Simulation summary

* Fe5V3O12 (R3): r2SCAN+U calculated smallest direct band-gap energy Eg,dir 0.78 eV
* zinc-blende InP (F-43m), +3% uniaxial strain along [001], other dimensions held: PBEsol average electron effective mass 0.03 m_0 [observed: unstrained InP (F-43m): electron mass 0.08 m_e (300 K)]
* TlFeS2 (Cc): r²SCAN volume 24.8 Å³/atom [observed: TlFeS2 (C2/m): volume 23.69 Å³/atom (diffraction)]
* BaAg2PbSe4 (I222): r²SCAN volume 29.2 Å³/atom
* lithium thiogallate (P-4m2): vdW-DF3-opt2 calculated Eg 2.11 eV [observed: LiGaS2 (Pna21): optical gap 4.02 eV (at 80 K, from a Tauc plot of absorption, on a single crystal)]
* TiSi3C4 (P-4m2), -2% biaxial strain in the (001) plane: GFN1-xTB (tight binding) volume 11.1 Å³/atom
* Y3Th12P16 (Im-3m): r²SCAN volume 25.7 Å³/atom
* spinel cobalt orthogermanate: r2SCAN+U+rVV10 volume 10.3 Å³/atom
* Lu3AlO6 (R-3): PBEsol net magnetic moment μ 0.00 Bohr magnetons per atom
* hcp strontium (P63/mmc): r²SCAN (remark: doubtful) phonon-limited resistivity along the c axis at 300 K 10.46 μΩ·cm [observed: Sr (fcc, Fm-3m): resistivity 13.5 μΩ cm (300 K)]
* AuInTe2 (I-42m): r2SCAN+rVV10 bulk modulus 23 GPa
* SrAlSiH (P3m1), -2.25% biaxial strain in the (0001) plane: PBE0@PBE calculated minimum vertical band gap 2.532 eV